Computed values

crystal  symmetry  system  method  mean atomic volume [Å^3/atom]  observed
BaPdSiGe2  I4mm  +2% biaxial strain in the (100) plane  r²SCAN+SOC  21.5  -
InB3O5  P2_12_12_1  -  DFT-HSE06  13.2  -
Ca3La2YTe6  C2/m  -  r²SCAN+rVV10  31.8  -
CrO2Cl2  P2_1  -  r²SCAN+rVV10  20.5  -
La2FeO4  Fmmm  -  CHGNet 0.3.0 (machine-learned potential)  14.3  -
RuO4  C2/c  -1% biaxial strain in the (001) plane  rev-vdW-DF2  15.1  -
GaBiO4  Cmmm  -  SCAN+rVV10  11.7  -
β-CoAl  -  -  DFT (LDA)  10.9  -
Nb5Ga3  I4/mcm  -  DFT-PBEsol  16.4  volume 16.78 Å³/atom (diffraction)
Sr2Pd3AgAl4  P-4m2  -  DFT-r2SCAN  20.5  -
GaAlW3O12  P2_13  -  DFT-r2SCAN  16.8  -
B0.933Ni0.067As  F-43m  randomly substituted solid solution  DFT-r2SCAN  14.0  -
IrPTe  P213  -  PET-MAD-S 1.6 (machine-learned potential)  18.6  -
NaAgTlGaPo4  I-4  -  HSE06+D3  35.5  -
CBiO3  R-3m  -  rVV10  13.9  -
Fe2V3CGe3  P6_3/mcm  -  DFT-PBE  12.3  -
Ni4Pd3  I4/mmm  -  BEEF-vdW  13.2  -
RbKMg2BiSb  C2  -  SevenNet-0 (machine-learned potential)  35.6  -
AgAlGeTe4  I-4  -  DFT-r2SCAN  31.8  -
Sc2RhPuO8  Cmmm  -  DFT-r2SCAN  12.2  -
MgTa2Ti  P4/mmm  -  DFT-PBEsol  17.9  -
SrLa2SnO6  R-3  -4.5% uniaxial strain along [11-20]  WC  15.4  -
ordered Ge1.5Si1.5C  Pmm2  at 1.5 GPa  DFT-r2SCAN  15.6  -
MnFe6Ge6  P6/mmm  -  DFT-r2SCAN  13.6  -
MgNi9Sb2  P4/mmm  -  DFT-r2SCAN  12.3  -
DyNiAl4  Cmcm  -  DFT-r2SCAN  16.9  -
Ga2Sn2S5  Pna2_1  -  DFT-r2SCAN  24.2  volume 23.33 Å³/atom (diffraction)
Cu2InGa4  C2/m  -1.5% biaxial strain in the (100) plane  SOGGA  16.4  -
Ti2NbRh5  Pbam  -  DFT-r2SCAN  14.8  -
Ir5Ni  Amm2  at 8 GPa  DFT-PBEsol  13.3  -
Fe5Ga  Cmmm  -0.8% biaxial strain in the (001) plane  DFT-PBEsol  11.3  -
C18H4F10O6  Aea2  -  r²SCAN+rVV10  11.2  -